Calculated properties

r2SCAN predicts that Ti4InGeN2 (P-6m2) has a volume of 13.5 Å³ per atom.
r2SCAN predicts that Pd4Cu2B (C2/m) has a colour CIELAB (L*) of 81, a colour CIELAB (a*) of 1, a colour CIELAB (b*) of 8 and a colour CIELAB (C*) of 8.
r2SCAN predicts that K2PbHgO4 (P2/m) has a mean Bader charge (K) of 0.83 e, a mean Bader charge (Pb) of 2.00 e, a mean Bader charge (Hg) of 0.97 e and a mean Bader charge (O) of -1.15 e.
LDA predicts that Ba2Ag2Cu2SeS3 (Cm) (remark: doubtful: the cell and its end members may not have kept one structure) has an energy of mixing from BaAgCuSe2 and BaAgCuS2 in the Cmme structure of 0.535 meV/atom.
r2SCAN gives Li2TeO4 (P4122) a distance to the next valence band of 0.00 eV.
LDA gives CoAgInSb (Pmn21) (on the lattice of CoNiInSb) a density of states within about 0.2 eV of the Fermi level of 0.456 states/eV per atom.
MS0 predicts that Mg3BN3 (P4/mmm) (-2.4% [001] uniaxial strain) has an energy relative to the unstrained cell of 5.711 meV/atom and a uniaxial stress, positive in tension of -6.890 GPa.
PET-MAD-S 1.6+D3(BJ) (machine-learned potential) predicts that Cu4Al4TeSe3S4 (P1) has a transverse speed of sound in a polycrystal of 2.640 km/s and an elastic Debye temperature of 323.2 K.
HSE06 predicts that BaCu2Si2N (I4/mmm) (remark: without LO-TO splitting) has a highest zone-center phonon of 964 cm⁻¹.
TM predicts that MoVSi2 (P2/m) has a density of states within about 0.2 eV of the Fermi level of 0.701 states/eV per atom and a mean Fermi velocity of 5.064 10⁵ m/s.
When Cu(IO3)2 (P21) is measured, the Curie-Weiss temperature is -2.5 K (fitted from 8 to 300 K, by magnetic susceptibility, on a powder). r2SCAN+rVV10 gives Cu(IO3)2 (P21/m) a Curie temperature of 12 K, a mean field temperature of 45 K, a Curie Weiss temperature of 45 K and a magnon bandwidth of 46 meV.
r2SCAN predicts that Hf3Ti2As3 (P63/mcm) has an electrons per atom (filled shells, Hf 5d) of 3.2, a band centre from the Fermi level (filled shells, Hf 5d) of -2.83 eV, an electrons per atom (filled shells, Ti 3d) of 3.1, a band centre from the Fermi level (filled shells, Ti 3d) of -1.91 eV, an electrons per atom (filled shells, As 4s) of 1.5 and a band centre from the Fermi level (filled shells, As 4s) of -12.59 eV.
r2SCAN + spin-orbit coupling predicts that Y3Cr2N6 (C2/m) has an orbital moments (spins along b, Cr) of -0.025 μB.
r2SCAN predicts that K3(S2O7)(HSO4) (P21/c) has a field gradient Vzz (H) of 2.57 ×10²¹ V/m², a field gradient's asymmetry (H) of 0.19, a quadrupole coupling size (H) of 0.177 MHz and a highest NQR line (H) of 0.142 MHz.
r2SCAN predicts that BeZn2CdSeTe3 (Pm) (at 8 GPa) has a calculated smallest direct gap of 1.556 eV.
derived from AMSET without the carriers' screening of phonons (r2SCAN's bands fitted to HSE06's, with spin-orbit coupling), and from the phonons' Boltzmann equation (r2SCAN) gives BeCdGe2P4 (I-4) a peak figure of merit with holes at 300 K for the calculated lattice of 0.032.